Simulation summary

Ag2CrF8 in P-1, no. 2
functional: r2SCAN meta-GGA
B0: 65 GPa

cubic CaF6Zr
functional: r2SCAN meta-GGA
B0: 61 GPa
expt.: bulk modulus 37 GPa (300 K)

Te4V5 in C2/m, no. 12
functional: r2SCAN meta-GGA
B0: 50 GPa

As3Cd4Cs in P4/mmm, no. 123
functional: r2SCAN meta-GGA
B0: 30 GPa

ZnFe3(P2O7)2 in P21/c
functional: r2SCAN+U
B0: 109 GPa

Sr2Pd3O8 in C2/m
functional: r2SCAN meta-GGA
B0: 121 GPa

SrCaAs2 in P-62m
functional: r2SCAN+rVV10
B0: 47 GPa

Lu3Au3Sb4 in R3m
functional: r2SCAN meta-GGA
B0: 54 GPa

Ag3PSe4 in Pmn21
functional: r2SCAN meta-GGA
B0: 42 GPa

AlF3 in Cmmm
functional: r2SCAN meta-GGA
B0: 89 GPa
expt.: AlF3 (R-3c): bulk modulus 53.06 GPa (powder, 295 K, diamond-anvil X-ray diffraction)

Ag2AuIn4 in C2/m, no. 12
functional: r2SCAN meta-GGA
B0: 60 GPa

HfO4Sr2 in Pbam, no. 55
functional: r2SCAN meta-GGA
B0: 122 GPa

Mo7Ta3 in C2/m, no. 12
functional: r2SCAN meta-GGA
B0: 254 GPa

Au2Ca3Ga7 in R-3m, no. 166
functional: r2SCAN meta-GGA
B0: 69 GPa

MgTi2Ir3 in P4/mmm
functional: HSE06 hybrid DFT
B0: 181 GPa

AlAu2NiO6 in C2/c, no. 15
functional: r2SCAN+U
B0: 164 GPa

O4SiSn in P-1, no. 2
functional: r2SCAN meta-GGA
B0: 101 GPa

AgY5Zn4 in P4/mmm, no. 123
functional: r2SCAN meta-GGA
B0: 67 GPa

Li3BN2 in P42/mnm
functional: r2SCAN meta-GGA
B0: 75 GPa

Al6TiZr in P4/mmm, no. 123
functional: DFT (PBEsol)
B0: 110 GPa

Co3Ga in Pmmn, no. 59
functional: r2SCAN meta-GGA
B0: 191 GPa

Ti4AgAl5 in P4/mmm
functional: PET-MAD-S 1.6 (machine-learned potential)
B0: 107 GPa

Al2IrPdSr in P4/nmm, no. 129
functional: r2SCAN meta-GGA
B0: 104 GPa

LaPdY2 in Pnma, no. 62
functional: r2SCAN meta-GGA
B0: 48 GPa

MnPdRhSe4 in Cm, no. 8
functional: r2SCAN meta-GGA
B0: 67 GPa

La3N3Ni2P2 in I4/mmm, no. 139
functional: r2SCAN meta-GGA
B0: 152 GPa

AlC4LiN4 in P-43m, no. 215
functional: HSE06 hybrid DFT
B0: 26 GPa

Co2F2O3Se in Pnma, no. 62
functional: r2SCAN+U
B0: 81 GPa

P2-type CoNaO2
functional: r2SCAN+U
B0: 158 GPa

Li3O6SbZn2 in C2/m, no. 12
functional: r2SCAN meta-GGA
B0: 115 GPa

CuGd3O6 in P-1, no. 2
functional: r2SCAN+U+rVV10
B0: 142 GPa

Ga4IrRhSr2 in Amm2, no. 38
functional: r2SCAN meta-GGA
B0: 64 GPa